A15 Mo3Si: theory against experiment

Lattice thermal conductivity at 300 K
- measured: 39.7 W/(m K) (thermal conductivity, 293 K, 8.6% bound Si)
- calculated, DFT-r2SCAN: 39 W/(m K)

Formation energy
- measured: -117 kJ/mol, or -0.302 eV/atom (formation enthalpy, 298 K)
- measured: -122 kJ/mol, or -0.3161 eV/atom (formation enthalpy, molten-electrolyte EMF)
- measured: -125.2 kJ/mol, or -0.3244 eV/atom (formation enthalpy, 298 K, combustion calorimetry)
- calculated, SCAN: -0.294 eV/atom
- calculated, rVV10: -0.24 eV/atom
- calculated, DFT-PBEsol: -0.372 eV/atom
- calculated, PBE0: -0.338 eV/atom
- calculated, TM: -0.399 eV/atom
- calculated, DFT-r2SCAN: -0.329 eV/atom
- calculated, DFT-HSE06: -0.34 eV/atom
- calculated, DFT-PBE: -0.319 eV/atom
- calculated, r²SCAN+SOC: -0.329 eV/atom
- calculated, r²SCAN+D3: -0.359 eV/atom
- calculated, optB88-vdW: -0.248 eV/atom
- calculated, MS2: -0.263 eV/atom
- calculated, RPA@r²SCAN: -0.282 eV/atom
- calculated, DFT (LDA): -0.372 eV/atom

Lattice constant a
- measured: 4.89 Å
- calculated, BEEF-vdW: 4.91 Å
- calculated, vdW-DF2: 5.005 Å
- calculated, LAK: 4.933 Å
- calculated, DFT (LDA): 4.842 Å
- calculated, DFT-r2SCAN: 4.885 Å
- calculated, DFT-PBE: 4.907 Å
- calculated, PBE0: 4.855 Å
- calculated, r²SCAN+D3: 4.863 Å
- calculated, revTPSS: 4.869 Å
- calculated, r²SCAN+D4: 4.873 Å
- calculated, AM05: 4.853 Å
- calculated, DFT-HSE06: 4.856 Å
- calculated, DFT-PBEsol: 4.862 Å
- calculated, B3LYP: 4.913 Å

C44
- measured: 130 GPa (single crystal, nanoindentation)
- calculated, revTPSS: 123 GPa
- calculated, MS2: 120 GPa
- calculated, DFT (LDA): 120 GPa
- calculated, DFT-HSE06: 128.9 GPa
- calculated, DFT-PBEsol: 119.8 GPa
- calculated, r²SCAN0: 137 GPa
- calculated, DFT-PBE: 111 GPa
- calculated, revPBE+D3: 128 GPa
- calculated, PW91: 106.8 GPa
- calculated, DFT-r2SCAN: 121 GPa
- calculated, PET-OMat-S (machine-learned potential): 109.2 GPa
- calculated, PBE0: 132 GPa
- calculated, HSEsol: 135 GPa
- calculated, rVV10: 109 GPa

Debye temperature
- measured: 560 K (polycrystal, calorimetric, low-temperature specific heat)
- measured: 450 K
- calculated, DFT-PBEsol: 533.5 K
- calculated, PET-OMat-S (machine-learned potential): 523.6 K
- calculated, DFT-HSE06: 551.2 K
- calculated, DFT-PBE: 516.8 K
- calculated, DFT-r2SCAN: 537 K
- calculated, r²SCAN, from the elastic constants: 534 K
- calculated, PET-OMAD-S (machine-learned potential): 527.2 K
- calculated, SevenNet-l3i5 (machine-learned potential): 399.1 K
- calculated, PW91: 510.6 K

Entropy at 300 K
- measured: 106.3 J/(mol K) (standard entropy, single crystal, 298 K)
- calculated, PET-OMAD-S (machine-learned potential): 97.96 J/(K mol Mo3Si)
- calculated, DFT-PBEsol: 100.8 J/(K mol Mo3Si)

C11
- measured: 505 GPa (single crystal, nanoindentation)
- calculated, DFT-PBE: 465.4 GPa
- calculated, HSE06+D3: 590 GPa
- calculated, DFT-r2SCAN: 497.5 GPa
- calculated, r²SCANh: 525 GPa
- calculated, PBE+D3: 509 GPa
- calculated, PBE0: 534 GPa
- calculated, MS2: 506 GPa
- calculated, revPBE+D3: 537 GPa
- calculated, r²SCAN0: 551 GPa
- calculated, DFT (LDA): 520 GPa
- calculated, DFT-HSE06: 526.1 GPa
- calculated, vdW-DF3-opt2: 483 GPa
- calculated, DFT-PBEsol: 503.8 GPa
- calculated, optB86b-vdW: 483 GPa

Superconducting temperature
- measured: 1.3 K
- measured: 1.34 K (A15)
- calculated, anisotropic Eliashberg theory in PBEsol: 0.6 K
- calculated, isotropic Eliashberg theory in r²SCAN: 0.8 K
- calculated, isotropic Eliashberg theory in PBEsol: 0.6 K
- calculated, r²SCAN, by Allen and Dynes formula: 0.87 K
- calculated, DFT-r2SCAN: 0.77 K
- calculated, r²SCAN, by McMillan's formula: 0.86 K

Density
- measured: 8.94 g/cm³ (cubic)
- measured: 8.97 g/cm³ (cubic, theoretical density)
- calculated, DFT-r2SCAN: 9 g/cm³
- calculated, DFT-PBE: 8.874 g/cm³
- calculated, DFT-PBEsol: 9.13 g/cm³
- calculated, r²SCAN+rVV10: 9.06 g/cm³
- calculated, DFT (LDA): 9.245 g/cm³

Resistivity at 300 K
- measured: 21.6 μΩ cm (293 K)
- calculated, DFT-r2SCAN: 13 μΩ cm
- calculated, DFT-PBEsol: 12.95 μΩ cm